First-principles data

According to HSE12+SOC, trigonal In₂WO₆ [P3̄1m] has an elastic constant C44 of 133.8 GPa, a highest zone-centre vibration of the computed cell of 869.4 cm⁻¹, a Poisson's ratio (Hill average) of 0.291, a longitudinal speed of sound in a polycrystal of 6.788 km/s, a transverse speed of sound in a polycrystal of 3.687 km/s and an elastic Debye temperature of 540.2 K.

According to r2SCAN+rVV10, triclinic NiIn₂Se₄ [P1] has a bulk modulus of 38 GPa.

According to r2SCAN+rVV10, rhombohedral CaSn₄Te₅ [R3̄m] has a volume of 32.0 Å³/atom.

In experiments on UO3 (P21), the band gap is 2.17 eV (experimental value quoted from Idriss). At the r2SCAN level, delta-uranium trioxide shows a calculated least direct gap of 2.01 eV.

At the r2SCAN level, tetragonal BaMn₂As₂ (barium manganese arsenide) [I4/mmm] shows a shear modulus of 30 GPa and a Young's modulus of 74 GPa.

According to r2SCAN, orthorhombic Nb₃GaN [Cmcm] has a formation energy of -0.81 eV/atom.

At the r2SCAN+SOC level, conduction electrons in orthorhombic Ca₅Ga₂As₆ [Pbam] (remark: The undoped crystal's own electrons and holes change the coefficient by 10 μV/K or more up to 10¹⁹ per cm³ at 600 K and up to 10¹⁹ at 900 K, and the second set's often at heavier doping and lower temperature too. Those values hang on the gap, and on giving electrons and holes the same relaxation time. r2SCAN usually makes a gap too narrow. HSE06 gives these bands a gap of 0.69 eV) shows a Seebeck coefficient at 300 K (doping 1e+18 per cm³) of -442 μV/K, a Seebeck coefficient at 300 K (doping 1e+19 per cm³) of -254 μV/K, a Seebeck coefficient at 300 K (doping 1e+20 per cm³) of -99 μV/K and a Seebeck coefficient at 300 K (doping 1e+21 per cm³) of -13 μV/K.

When PdSe2 (Pbca) is measured, the band gap is 0.5 eV (layered pentagonal, optical transmission and reflection). At the HSE06 level, orthorhombic palladium diselenide (lattice parameters and atomic positions from r2SCAN+rVV10) shows a calculated band gap of 0.56 eV.

At the r2SCAN+rVV10 level, tetragonal Ba₄Bi₂O [I4mm] shows a field gradient Vzz (O) of 2.97 ×10²¹ V/m², a field gradient's asymmetry (O) of 0.00, a quadrupole coupling size (O) of 1.84 MHz and a highest NQR line (O) of 0.552 MHz.

At the r2SCAN shifted to the HSE06 gap+SOC level, orthorhombic Ra₃PbS₄ [Pmmm] shows a refractive index at long wavelengths of 2.43, an electronic permittivity of 5.89, a refractive index at 589 nm of 2.77, a birefringence at long wavelengths of 0.126, a birefringence at 589 nm of 0.435 and an onset of direct absorption at 1 per μm of 2.31 eV.

According to r2SCAN+rVV10, monoclinic C₁₀H₂₀Cl₂N₄Pd [P2₁/c] has a hole mass (at 8° from the normal to the ab plane) of 3.1 m_e, a hole mass (along b) of 5.1 m_e and a hole mass (at 8° from a) of 20 m_e.

At the r2SCAN+SOC level, tetragonal GaSb₄F₁₃ [I4̄] shows a r2SCAN gap with the coupling of 5.08 eV.